Simulation summary

At the DFT-PBEsol level, orthorhombic SnSTe [I2_12_12_1] (uniaxially strained by -3% along [100]) shows an average volume per atom of 32 Å^3/atom. According to DFT-r2SCAN, triclinic AgSO4·H2O [P-1] has a mean Bader basin volume V_Bader of Ag of 16.4 Å^3, a mean Bader basin volume V_Bader of H of 1.6 Å^3, a mean Bader basin volume V_Bader of S of 3.6 Å^3 and a mean Bader basin volume V_Bader of O of 15.5 Å^3. At the DFT-r2SCAN level, orthorhombic PtGe [Cmc2_1] shows an average volume per atom of 17 Å^3/atom. Experiment gives PtGe (Pnma) a volume of 16.08 Å³/atom (diffraction). At the DFT-HSE06 level, zabuyelite (Li2CO3) [C2/c] shows a computed direct gap Eg^dir of 7.43 eV, a mass per unit volume of 2.09 g cm⁻³ and a ΔE vs. competing phases of -235 meV per atom. In experiments on Li2CO3 (C2/c), the optical gap is 7.5 eV (roughly, between 7.1 and 7.6 eV by the onset's assumed shape, at 295 K, by reflection electron energy loss spectroscopy) and the density is 2.11 g/cm³ (monoclinic, 298 K). According to r2SCAN + spin-orbit coupling, n-type conduction in cubic ZrRu2Si [Fm-3m] (remark: The undoped crystal's own electrons and holes change the coefficient by 10 μV/K or more up to 10¹⁹ per cm³ at 600 K and up to 10²⁰ at 900 K, and the second set's often at heavier doping and lower temperature too. Those values, of which some even have their sign reversed, hang on the gap, and on giving electrons and holes the same relaxation time. HSE06 gives these bands a gap of 0.89 eV) has a peak relaxation-time-normalized power factor at 300 K of 40 ×10¹⁰ W/(m K² s), a peak relaxation-time-normalized power factor at 600 K of 82 ×10¹⁰ W/(m K² s) and a peak relaxation-time-normalized power factor at 900 K of 110 ×10¹⁰ W/(m K² s). At the PET-OMat-S (machine-learned potential) level, orthorhombic CuCoW2 [Pmm2] (remark: without LO-TO splitting) shows an ω_max(Γ) of 241 cm^-1. According to r2SCAN+rVV10, orthorhombic Fe2Rb3S4 [Pnma] has a stiffness matrix element C44 of 13.3 GPa, a stiffness matrix element C55 of 14.3 GPa and a stiffness matrix element C66 of 14.7 GPa. At the MVS level, orthorhombic Hg3SSeTe [Imm2] shows a computed lowest direct band-gap energy E_dir of 0.538 eV. At the r2SCAN+rVV10 level, monoclinic CeOBr2 [P2_1/m] shows a distance to the convex hull of 0.0 meV per atom, a crystal binding energy relative to isolated atoms of 5.07 eV per atom and a mass per unit volume of 5.31 g cm⁻³. At the DFT-r2SCAN level, orthorhombic Al5PdRhCa [Imm2] shows an elastic shear modulus of 34.8 GPa, a Young modulus of 92.2 GPa, a Poisson's ratio ν of 0.32, a mass per unit volume of 4.43 g cm⁻³, a B of 85.5 GPa and a universal anisotropic index of 0.88. At the DFT-HSE06 level, CrNi3Zn2 [P4/mmm] shows a lowest optical-branch frequency at the BZ center (negative for an imaginary mode) of 104.6 cm^-1. At the BEEF-vdW level, Cd2SnGeAs4 [I-4] shows a computed band-gap energy of 0.0 eV. According to HSE06+TS (on r2SCAN+D4's structures), BiScO2(OH)2 [Cm] (scheme: MBD-FI, parts: layers) has an exfoliation energy from HSE06 with the Tkatchenko–Scheffler correction of 67.6 meV/Å². According to DFT-HSE06, orthorhombic InAu2Y2 [Cmmm] has a bulk elastic modulus of 75 GPa. According to r2SCAN+rVV10 and r2SCAN, orthorhombic SnBrCl [Pnma] has a frequency of the most intense Raman mode of 90 cm^-1, a Raman peak area percent (strongest line) of 30, a Raman efficiency dS/dΩ of the most intense line of 1300 ×10⁻⁹ per cm per sr, a differential Raman cross section per unit volume summed over all lines of 4400 ×10⁻⁹ per cm per sr and an average electronic contribution to the dielectric constant of 5.16. At the DFT-r2SCAN level, monoclinic Ca4YO10B3 [Cm] shows a stiffness matrix element C44 of 28.3 GPa, a stiffness matrix element C55 of 47.0 GPa, a stiffness matrix element C66 of 56.0 GPa, a stiffness matrix element C15 of 5.1 GPa, a stiffness matrix element C25 of 0.6 GPa and a stiffness matrix element C35 of 4.3 GPa.